DFT results

Nb3Mn2Ga3 in Immm; r2SCAN meta-GGA; manganese electric field gradient (Vzz) -0.51 ×10²¹ V/m²; quadrupole asymmetry parameter for manganese 0.59; abs(CQ) for Mn 4.10 MHz; frequency of the uppermost Mn NQR line 1.16 MHz
tetragonal PaUO₄ in P4/mmm; HSE06 hybrid DFT; calculated band gap 0.1 eV
monoclinic Bi₂O₃ (101̄) with an α-Al (111) overlayer, coincidence cell 3; r2SCAN+rVV10 (remark: this method failed a lab check: work of separation); interfacial work of separation 0.582 J m⁻²
triclinic RhS₂O₆F₂ in P1̄; r2SCAN+rVV10; effective hole mass 8° away from the [110] direction 4.2 m₀; effective hole mass 10° away from the [11̄0] direction 7.1 m₀
tetragonal Pb₄Fe₃O₈Br in P4/mmm; r2SCAN+U; DOS effective mass md* of the conduction band 1.9 m₀; effective density of states in the conduction band at 300 K 6.7e+19 cm⁻³; E(next same-spin CB) − E(lowest CB) 0.00 eV; effective hole mass 1.1 m₀; m*_DOS,h 2.4 m₀; valence-band effective DOS at 300 K 9.2e+19 cm⁻³
hexagonal La₃Pt₂In₃ in P6̄2m; r2SCAN meta-GGA; La 5d contribution to N(EF) in states per eV per La atom 0.73; La 4f contribution to N(EF) in states per eV per La atom 0.11; Pt 5d contribution to N(EF) in states per eV per Pt atom 0.15; In 5s contribution to N(EF) in states per eV per In atom 0.040; In 5p contribution to N(EF) in states per eV per In atom 0.61
monoclinic Cu₃GeO₂(PO₄)₂ in P2₁/m; r2SCAN meta-GGA; mean Bader atomic volume of copper 10.2 Å^3; mean Bader atomic volume of germanium 7.6 Å^3; mean Bader atomic volume of phosphorus 2.7 Å^3; mean Bader atomic volume of oxygen 13.6 Å^3
monoclinic AgVF₆ in C2/m, -1% [010] uniaxial strain; DFT (PBEsol); minimum optical phonon frequency ω_min at the Γ point (imaginary modes negative) -35.43 cm^-1
wurtzite-kesterite Cu₂ZnSiS₄, -3% equibiaxial strain in (001); HSE06 hybrid DFT; mean atomic volume 18 Å3/atom [measured: unstrained Cu2ZnSiS4 (Pmn21): volume 18.26 Å³/atom (296 K, diffraction)]
amorphous Si51Al27Ca22 oxide; r2SCAN+rVV10 (remark: a learned potential made the glass); high-frequency dielectric constant ε∞ 2.53; total static dielectric constant 6.90
Pr2MgNi2 in P4/mbm; r2SCAN meta-GGA; optical absorption per unit volume of a small spherical particle in water between 400 and 700 nm 16 μm²/μm³; optical absorption per unit volume of a small spherical particle in water between 700 and 1350 nm 4.5 μm²/μm³
tetragonal Li₂RuF₆ in P4₂/mnm; r2SCAN and HSE06; total (electronic + ionic) dielectric constant 7
rhombohedral K₃U₂Se₆ in R3̄c; r2SCAN+rVV10, with faces that PET-OMat relaxed and DFT didn't; energy of formation for a particle size of 5 nm, from surface slabs optimised solely by an ML potential -1.46 eV atom⁻¹
monoclinic C₂₀H₁₄F₂ in P2₁/c; r2SCAN+rVV10; conduction-band effective mass 3.90 m₀
RbOsV2O8 in C2/m; r2SCAN meta-GGA; hull distance 6 meV/atom; E_coh per atom 5.53 eV atom⁻¹; ρ_calc 4.18 g/cm³; spin-orbit-corrected formation energy per atom -2.119 eV atom⁻¹
rhombohedral NiAu₆Zn₁₂ in R3̄m; r2SCAN meta-GGA; optical absorption per unit volume of a small spherical particle in water between 400 and 700 nm 11 μm²/μm³; optical absorption per unit volume of a small spherical particle in water between 700 and 1350 nm 3.4 μm²/μm³
Au4Zn2AlSn in R-3m; r2SCAN meta-GGA; unscreened Drude ħω_p 8.19 eV; lowest of the three principal unscreened plasma energies 7.93 eV; lowest plasmon frequency 11.19 eV; plasmonic FOM (−Re ε/Im ε) at 633 nm 1.6; solar-weighted absorptance of an optically thick sample 16 %; visible light transmission (VLT) through a 10 nm film 23 %
rhombohedral MgSb₂Se₂S₂ in R3̄m; r2SCAN+rVV10; calculated smallest direct band-gap energy Eg,dir 0.67 eV
tetragonal Mg₄In₂Bi in I4̄2d; r2SCAN meta-GGA; indium 5s occupation number per atom 1.7; centroid of the occupied In 5s PDOS (EF = 0) -5.39 eV; indium 5p occupation number per atom 3.0; centroid of the occupied In 5p PDOS (EF = 0) -2.23 eV; bismuth 6s occupation number per atom 1.9; centroid of the occupied Bi 6s PDOS (EF = 0) -11.27 eV
tetragonal Na₂BaTiO₄ in I4̄2m; r2SCAN shifted to the HSE06 gap; n(0) 1.81; high-frequency dielectric constant ε∞ 3.27; refractive index n (λ = 589 nm) 1.84; Δn(λ → ∞) 0.011; optical anisotropy Δn (589 nm) 0.010; Abbe number 36
rhombohedral Na₃In₃IrO₈ in R3̄m; r2SCAN meta-GGA; formation energy from the elements -1.7 eV atom⁻¹
orthorhombic C₅H₅AgClN₃O₃ in P2₁2₁2, F_O center, Wyckoff 4c, x = 0.13, y = 0.4, z = 0.53; r2SCAN+rVV10 with HSE06 band edges; ZPL (e⁻ capture at q = 0) 2.49 eV; Franck–Condon shift for electron capture at charge 0 1.02 eV; mean phonon energy of the q → q − 1 electron-capture transition with q = 0 101 meV; classical barrier height Eb for radiationless electron capture at defect charge 0 0.53 eV; PL peak position for radiative electron capture by the 0 charge state 1.47 eV; 300 K emission peak width (FWHM) for capture of a CBM electron by the 0 charge state 0.77 eV
orthorhombic Cr₂Se₂BrCl in Pmm2; HSE06 hybrid DFT; calculated band gap 1.1 eV
rhombohedral CsNdS₂ in R3̄m, 300 K; r2SCAN+rVV10; phonon frequency at 50% of cumulative κ_lat (grain size 100 nm) 58 cm^-1; phonon frequency at 90% of cumulative κ_lat (grain size 100 nm) 121 cm^-1
monoclinic Ag₃SiF₇ in Cm, under biaxial strain of +4.5% in the (100) plane, other dimensions fixed; DFT (PBEsol); minimum optical phonon frequency ω_min at the Γ point (imaginary modes negative) 28.91 cm^-1
Rh3NiAl6 in Amm2, at 8 GPa; r2SCAN meta-GGA; unit cell dimension a 4.301 Å; unit cell dimension b 4.300 Å; lattice parameter c 13.94 Å; ρ_calc 6.819 g/cm³; average distance from each atom to its closest neighbor 2.504 Å; minimum distance from Rh to its nearest neighbors 2.477 Å
orthorhombic Cs₃KRb₂Te₆ in Imm2; SevenNet-l3i5 (machine-learned potential) (remark: doubtful: it relaxed to a cell whose proportions differ from the given one's by over 8%); G_Hill 2.83 GPa; aggregate Young's modulus Y (VRH) 7.47 GPa; polycrystalline Poisson's ratio ν (Hill average) 0.319; longitudinal acoustic velocity (polycrystalline average) 1.750 km s⁻¹; speed of sound (shear waves, polycrystal) 0.903 km s⁻¹; Debye temperature from elastic constants 79.26 K
tetragonal Pd₂AuAl in P4/mmm; r2SCAN meta-GGA; electron-phonon resistivity at 300 K 6 uOhm cm
monoclinic Sr₄PtN in C2/c; r2SCAN meta-GGA; ε2^inter(0.5 eV) 25; ε2^inter(0.75 eV) 30; ε2^inter(1 eV) 15; ε2^inter(1.25 eV) 11; ε2^inter(1.5 eV) 8.6; ε2^inter(2 eV) 5.8
KOH in Cmc21; r2SCAN+rVV10; formation energy from the elements -1.5 eV atom⁻¹ [measured: KOH (P21/m): formation enthalpy -425.85 kJ/mol (298 K)]
monoclinic MgGeO₃ in P2₁/m; r2SCAN+rVV10; layer thickness d (between outermost atomic centres) 6.30 Å; centre-to-centre layer separation in the crystal 7.19 Å; shortest interlayer contact distance d_min 2.99 Å
rhombohedral Fe₂Co₄AlSi in R3̄m; r2SCAN meta-GGA; unscreened Drude ħω_p 5.54 eV; lowest of the three principal unscreened plasma energies 5.16 eV; lowest plasmon frequency 1.27 eV; width of the transparent window on the high-energy side of the plasmon 0.00 eV; solar-weighted absorptance of an optically thick sample 41 %; visible light transmission (VLT) through a 10 nm film 11 %